[DFT-PBEsol] rutile MgF2 (P42/mnm): pressure coefficient of the highest zone-center phonon frequency = 7.58 cm⁻¹ per GPa, Gruneisen parameter of the highest-frequency Gamma-point phonon = 1.48, pressure coefficient of the highest-frequency Raman mode = 7.58 cm⁻¹ per GPa, minimum Grüneisen parameter of zone-center modes above 50 cm⁻¹ = -5.58, B (hydrostatic compression) = 97 GPa, highest Γ-point phonon frequency without LO–TO splitting = 500 cm⁻¹; vs lab value: highest zone-centre phonon 511.2 cm⁻¹ (rutile, single crystal, 300 K, Raman spectroscopy)